Calculated properties

* intermetallic Zn2Sn in Fm-3m: r2SCAN volume 21.4 Å³/atom
* Sr2Pt4ZnGa3 in P-4m2: r2SCAN volume 19.7 Å³/atom
* intermetallic Zr2Ag in Cmcm: r2SCAN volume 21.0 Å³/atom [observed: Zr2Ag (I4/mmm): volume = 21.08 Å³/atom (diffraction)]
* PdGeS2Se in C2/m, +0.75% biaxial strain in the (010) plane: r2SCAN+rVV10 volume 22.7 Å³/atom